{"compound": "Cu3WO6", "space_group": "Pa-3", "method": "r²SCAN", "highest phonon frequency [cm-1]": 867, "highest longitudinal phonon frequency at gamma [cm-1]": 866, "mean phonon frequency [cm-1]": 348, "Debye temperature of the mean phonon frequency [K]": 668, "widest phonon gap [cm-1]": 108, "zero point energy [meV/atom]": 64.7}
{"compound": "Li3Ba2NbN4", "space_group": "C2/c", "method": "r²SCAN", "highest phonon frequency [cm-1]": 820, "highest longitudinal phonon frequency at gamma [cm-1]": 816, "mean phonon frequency [cm-1]": 322, "Debye temperature of the mean phonon frequency [K]": 619, "widest phonon gap [cm-1]": 89, "zero point energy [meV/atom]": 60.0}
{"compound": "Hf7ZrO16", "space_group": "P1", "method": "r²SCAN", "highest phonon frequency [cm-1]": 789, "highest longitudinal phonon frequency at gamma [cm-1]": 789, "mean phonon frequency [cm-1]": 368, "Debye temperature of the mean phonon frequency [K]": 706, "widest phonon gap [cm-1]": 0, "zero point energy [meV/atom]": 68.5}
{"compound": "NiTi3S6", "space_group": "R-3", "method": "r²SCAN", "highest phonon frequency [cm-1]": 403, "mean phonon frequency [cm-1]": 234, "Debye temperature of the mean phonon frequency [K]": 448, "widest phonon gap [cm-1]": 19, "zero point energy [meV/atom]": 43.5, "isochoric specific heat at 298 K [J/(g K)]": 0.563}
{"compound": "hexagonal TaSi2", "experiment": "Debye temperature 552 K (from elastic constants by resonant ultrasound spectroscopy)", "method": "r²SCAN", "highest phonon frequency [cm-1]": 417, "mean phonon frequency [cm-1]": 260, "Debye temperature of the mean phonon frequency [K]": 499, "widest phonon gap [cm-1]": 18, "zero point energy [meV/atom]": 48.4, "isochoric specific heat at 298 K [J/(g K)]": 0.274}
{"compound": "La3MgAlSe7", "space_group": "P63", "method": "r2SCAN+rVV10", "highest phonon frequency [cm-1]": 400, "highest longitudinal phonon frequency at gamma [cm-1]": 398, "mean phonon frequency [cm-1]": 151, "Debye temperature of the mean phonon frequency [K]": 289, "widest phonon gap [cm-1]": 48, "zero point energy [meV/atom]": 28.1}
{"compound": "black P", "space_group": "Cmce", "experiment": "Debye temperature 400 K (black)", "method": "r2SCAN+rVV10", "highest phonon frequency [cm-1]": 477, "mean phonon frequency [cm-1]": 293, "Debye temperature of the mean phonon frequency [K]": 563, "widest phonon gap [cm-1]": 74, "zero point energy [meV/atom]": 54.6, "isochoric specific heat at 298 K [J/(g K)]": 0.667}
{"compound": "PX-phase PbTiO3", "experiment": "PbTiO3 (P4mm): Debye temperature 337 K (polycrystal, calorimetric, specific heat)", "method": "r²SCAN", "highest phonon frequency [cm-1]": 846, "mean phonon frequency [cm-1]": 319, "Debye temperature of the mean phonon frequency [K]": 612, "widest phonon gap [cm-1]": 44, "zero point energy [meV/atom]": 59.3, "isochoric specific heat at 298 K [J/(g K)]": 0.328}
{"compound": "FePdOTe", "space_group": "P4/nmm", "method": "r²SCAN", "highest phonon frequency [cm-1]": 563, "mean phonon frequency [cm-1]": 193, "Debye temperature of the mean phonon frequency [K]": 369, "widest phonon gap [cm-1]": 0, "zero point energy [meV/atom]": 35.8, "isochoric specific heat at 298 K [J/(g K)]": 0.297}
{"compound": "melilite-type Er2Be2GeO7", "method": "r²SCAN", "highest phonon frequency [cm-1]": 1038, "highest longitudinal phonon frequency at gamma [cm-1]": 1030, "mean phonon frequency [cm-1]": 449, "Debye temperature of the mean phonon frequency [K]": 862, "widest phonon gap [cm-1]": 54, "zero point energy [meV/atom]": 83.5}
{"compound": "Li3NbO4", "space_group": "P2/c", "method": "r²SCAN", "highest phonon frequency [cm-1]": 830, "highest longitudinal phonon frequency at gamma [cm-1]": 830, "mean phonon frequency [cm-1]": 377, "Debye temperature of the mean phonon frequency [K]": 723, "widest phonon gap [cm-1]": 0, "zero point energy [meV/atom]": 70.1}
{"compound": "SrGaO(BO3)", "space_group": "Pccn", "method": "r²SCAN", "highest phonon frequency [cm-1]": 1372, "mean phonon frequency [cm-1]": 459, "Debye temperature of the mean phonon frequency [K]": 880, "widest phonon gap [cm-1]": 238, "zero point energy [meV/atom]": 85.3, "isochoric specific heat at 298 K [J/(g K)]": 0.514}
{"compound": "Y4Sb3", "space_group": "I-43d", "method": "r2SCAN+rVV10", "highest phonon frequency [cm-1]": 175, "mean phonon frequency [cm-1]": 120, "Debye temperature of the mean phonon frequency [K]": 230, "widest phonon gap [cm-1]": 7, "zero point energy [meV/atom]": 22.3, "isochoric specific heat at 298 K [J/(g K)]": 0.235}
{"compound": "Ag2BiAlS4", "space_group": "Pmn21", "method": "r²SCAN", "highest phonon frequency [cm-1]": 483, "highest longitudinal phonon frequency at gamma [cm-1]": 482, "mean phonon frequency [cm-1]": 183, "Debye temperature of the mean phonon frequency [K]": 351, "widest phonon gap [cm-1]": 60, "zero point energy [meV/atom]": 34.1}
{"compound": "AgCrTeO6", "space_group": "Cc", "method": "r²SCAN", "highest phonon frequency [cm-1]": 697, "highest longitudinal phonon frequency at gamma [cm-1]": 697, "mean phonon frequency [cm-1]": 379, "Debye temperature of the mean phonon frequency [K]": 727, "widest phonon gap [cm-1]": 30, "zero point energy [meV/atom]": 70.5}
{"compound": "La(CO3)(OH)", "space_group": "P212121", "method": "r²SCAN", "highest phonon frequency [cm-1]": 3629, "highest longitudinal phonon frequency at gamma [cm-1]": 3629, "mean phonon frequency [cm-1]": 658, "Debye temperature of the mean phonon frequency [K]": 1261, "widest phonon gap [cm-1]": 2036, "zero point energy [meV/atom]": 122.3}
{"compound": "Sr4PtTi3O12", "space_group": "P4/m", "method": "r²SCAN", "highest phonon frequency [cm-1]": 826, "mean phonon frequency [cm-1]": 324, "Debye temperature of the mean phonon frequency [K]": 622, "widest phonon gap [cm-1]": 28, "zero point energy [meV/atom]": 60.3, "isochoric specific heat at 298 K [J/(g K)]": 0.451}
{"compound": "Li2Ag2TiS4", "space_group": "I-42m", "method": "r²SCAN", "highest phonon frequency [cm-1]": 445, "highest longitudinal phonon frequency at gamma [cm-1]": 445, "mean phonon frequency [cm-1]": 215, "Debye temperature of the mean phonon frequency [K]": 413, "widest phonon gap [cm-1]": 24, "zero point energy [meV/atom]": 40.0}
{"compound": "Zr5Ir3", "space_group": "P63/mcm", "method": "r²SCAN", "highest phonon frequency [cm-1]": 284, "mean phonon frequency [cm-1]": 130, "Debye temperature of the mean phonon frequency [K]": 250, "widest phonon gap [cm-1]": 0, "zero point energy [meV/atom]": 24.2, "isochoric specific heat at 298 K [J/(g K)]": 0.186}
{"compound": "USb2O6", "space_group": "C2/m", "method": "r2SCAN+rVV10", "highest phonon frequency [cm-1]": 901, "highest longitudinal phonon frequency at gamma [cm-1]": 901, "mean phonon frequency [cm-1]": 326, "Debye temperature of the mean phonon frequency [K]": 625, "widest phonon gap [cm-1]": 32, "zero point energy [meV/atom]": 60.6}
{"compound": "AgAlSnSe4", "space_group": "I-4", "method": "r2SCAN+rVV10", "highest phonon frequency [cm-1]": 382, "highest longitudinal phonon frequency at gamma [cm-1]": 382, "mean phonon frequency [cm-1]": 157, "Debye temperature of the mean phonon frequency [K]": 302, "widest phonon gap [cm-1]": 47, "zero point energy [meV/atom]": 29.3}
{"compound": "YbB2O4", "space_group": "Pbcn", "method": "r²SCAN", "remark": "may be too low, without LO-TO splitting", "highest phonon frequency [cm-1]": 1503}
{"compound": "Cd2SeS", "space_group": "P3m1", "method": "r2SCAN+rVV10", "highest phonon frequency [cm-1]": 293, "highest longitudinal phonon frequency at gamma [cm-1]": 293, "mean phonon frequency [cm-1]": 148, "Debye temperature of the mean phonon frequency [K]": 284, "widest phonon gap [cm-1]": 38, "zero point energy [meV/atom]": 27.6}
{"compound": "Al2GeO5", "space_group": "Cmcm", "method": "r²SCAN", "highest phonon frequency [cm-1]": 952, "highest longitudinal phonon frequency at gamma [cm-1]": 952, "mean phonon frequency [cm-1]": 465, "Debye temperature of the mean phonon frequency [K]": 893, "widest phonon gap [cm-1]": 0, "zero point energy [meV/atom]": 86.5}